## rhombohedral RbScO₂ (R-3m, No. 166)
r²SCAN results
mean atomic volume: 14.7 Å³ per atom
expt.: RbScO2 (P63/mmc): volume = 14.63 Å³/atom (diffraction)